Computed values

## La2Co3Si5 (Ibam)
r²SCAN results
electron occupation of the 3p subshell per silicon atom: 2.8
EF-referenced center of mass of the occupied Si 3p partial DOS: -3.51 eV

## C6H8N2S4 (P21/c)
r2SCAN+rVV10 shifted to the HSE06 gap results
direct optical absorption onset E_onset at 1 μm⁻¹: 3.77 eV
calculated excess of the optical onset over the energy gap: 0.24 eV
direct optical absorption onset E_onset at 10 μm⁻¹: 3.77 eV
direct absorption coefficient at 589 nm: 0.00 per μm
η_max of an ideal 0.5 μm thick solar cell (direct transitions only): 0.3 %

## Zn2InTaN4(1 2 0) surface (Pmn21), terminated by ZnN over In, N and ZnN
r²SCAN results
change in distance of the outermost N atoms from the slab midplane on relaxation: 0.00 Å
change in distance of the outermost Zn atoms from the slab midplane on relaxation: -0.28 Å

## Ba2YAg5S6 (C2/m)
r²SCAN results
r.m.s. amplitude of vibration of silver parallel to the a axis at 298 K: 0.159 Å
rms displacement of Ag along the b axis at 298 K: 0.160 Å
rms vibrational amplitude of silver in the c direction at 298 K: 0.126 Å
r.m.s. amplitude of vibration of barium parallel to the a axis at 298 K: 0.107 Å
rms displacement of Ba along the b axis at 298 K: 0.095 Å
rms vibrational amplitude of barium in the c direction at 298 K: 0.110 Å

## amorphous In28.6Sn5.7Hf3.8O61.9
r2SCAN with HSE06's shift results
remark: a learned potential made the glass
refractive index n at λ = 633 nm: 2.104

## zincblende GaP
HSE06 results
calculated energy band gap: 2.3 eV
lab value: band gap 2.25 eV (zincblende, 300 K)

## NiGa2O4 (R3m)
r2SCAN+U results
volume per atom: 10 Å³/atom

## W2Se3S (P-6m2), neutral Se vacancy (V_Se), site 2g at 0 0 0.19, Se-rich
r2SCAN+rVV10 results
energy of formation with atoms fixed at their unrelaxed positions: 3.26 eV
ΔM_net: 0.0 Bohr magnetons

## Hf2MoO7 (P21)
r2SCAN+rVV10 results
heat of formation: -3.1 eV/atom

## Co3Ti(PO4)4 (Pm)
r2SCAN+U results
E_above_hull: 47 meV/atom
volumetric mass density: 3.68 g cm⁻³

## K2La2SnS6 (C2/m)
r2SCAN+rVV10 results
electron effective mass: 0.92 m₀

## Sr3Cu9Ga2 (Immm)
r²SCAN results
density of states at the Fermi energy: 0.39 per eV per atom

## monoclinic NaSbS2(0 0 1) surface (C2/c), terminated by NaSbS2 over NaSbS2, from the bulk band edges
r²SCAN results
surface electron affinity: 3.6 eV

## In4AlP4As (Imm2), +3% biaxial strain in the (010) plane
HSE06 results
distance from Al to its farthest first-shell neighbor: 2.489 Å
strain component in the direction normal to (010): -1.745 %

## CuC5N2H5I (P-1)
r2SCAN+rVV10 results
bulk/shear modulus ratio: 2.41
longitudinal elastic wave velocity (vl): 3.36 km/s
vt: 1.74 km/s
average speed of sound: 1.94 km/s
T_Debye: 255 K
minimal lattice thermal conductivity (k_min): 0.74 W/m·K

## Ni2AuAl2 (P4/mbm)
r²SCAN results
average Bader volume per Ni atom: 16.9 Å3
average Bader volume per Au atom: 19.7 Å3
average Bader volume per Al atom: 6.0 Å3

## Li2TlAsO4 (I-42m)
SevenNet-0 (machine-learned potential) results
elastic stiffness constant C44: 4.67 GPa
Voigt-Reuss-Hill Poisson ratio ν_VRH: 0.392
longitudinal sound velocity vl (polycrystalline): 3.308 km/s
vt (polycrystal): 1.393 km/s
θD from elastic constants: 194.1 K

## Sr2CaAg3Sn4 (P-4m2)
r²SCAN results
wavelength of the reflectance dip: 410 nm
dip reflectivity R_dip: 43 %

## Cs3Tl2NpF9 (P-3m1)
r2SCAN+U results
electron occupation of the 6d subshell per neptunium atom: 1.2
centre of gravity of the occupied Np 6d states with respect to the top of the valence band: -5.02 eV
electron occupation of the 5f subshell per neptunium atom: 3.7
centre of gravity of the occupied Np 5f states with respect to the top of the valence band: -1.35 eV
electron occupation of the 2p subshell per fluorine atom: 5.6
centre of gravity of the occupied F 2p states with respect to the top of the valence band: -3.82 eV

## Ag3CrF7 (Cm)
r2SCAN+U results
electric field gradient Vzz at Cr: 2.08 ×10²¹ V/m²
(Vxx − Vyy)/Vzz at the Cr site: 0.06
Cr NQCC (absolute value): 7.55 MHz
frequency of the uppermost Cr NQR line: 3.78 MHz

## Ti2ZnN MAX phase(10-10) surface, 12.9 Å film
PET-MAD-S 1.6 (machine-learned potential) results
surface energy per unit area: 2.5 J/m^2

## Sr6Y2Al4O15 (C2), Sr vacancy (V_Sr), site 4c at 0.16 0.56 0.97
r2SCAN with HSE06 band edges results
remark: further charges may be stable
emission FWHM at 300 K for electron capture in charge state -1: 0.70 eV

## BaAgInTe3 (P21/m)
r2SCAN+rVV10 results
electron occupation of the 5p subshell per indium atom: 1.7
electron occupation of the 5s subshell per tellurium atom: 1.8
centre of gravity of the occupied Te 5s states with respect to the top of the valence band: -10.80 eV
electron occupation of the 5p subshell per tellurium atom: 4.8
centre of gravity of the occupied Te 5p states with respect to the top of the valence band: -2.18 eV

## Sc8SiSe4S3 (R-3m)
r²SCAN results
average interband contribution to Im(ε) in the 800–2500 nm range: 12

## MgCoAs2O7 (P21/c)
r2SCAN+U results
calculated smallest direct gap: 3.13 eV

## cubic zinc sulfide (100) with a Ni3Sn4(100) overlayer
r2SCAN+rVV10 results
d_min (film–substrate): 2.15 Å

## ZrGeO4 (Cmmm)
SevenNet-0 (machine-learned potential) results
volume per atom: 11 Å³/atom
lab value: ZrGeO4 (I41/a): volume 10.41 Å³/atom (diffraction)

## Na4NdPu3S8 (R-3m)
r2SCAN shifted to the HSE06 gap results
ordinary refractive index at 589 nm: 2.59
index of refraction along c at a wavelength of 589 nm: 2.19

## Fe6Ga2C (P4/mmm)
r²SCAN results
average Bader volume per Fe atom: 11.3 Å3
average Bader volume per Ga atom: 13.9 Å3
average Bader volume per C atom: 9.0 Å3

## Ca2PdPt (Fm-3m)
r²SCAN results
density of states at the Fermi energy: 0.21 per eV per atom

## ScMnSi (P-62m)
SCAN results
maximum local magnetic moment: 3.36 Bohr magnetons
net magnetization: 0.00 T
unsigned degree of spin polarisation at EF: 0.00 %
FM stabilisation energy against the most favourable competing order: -79 meV per magnetic atom

## Rb2NaGaI4 (P2/m)
HSE06 results
calculated smallest direct gap: 3.84 eV
calculated band-gap energy (incl. SOC): 3.67 eV
calculated minimum vertical band gap in the presence of SOC: 3.74 eV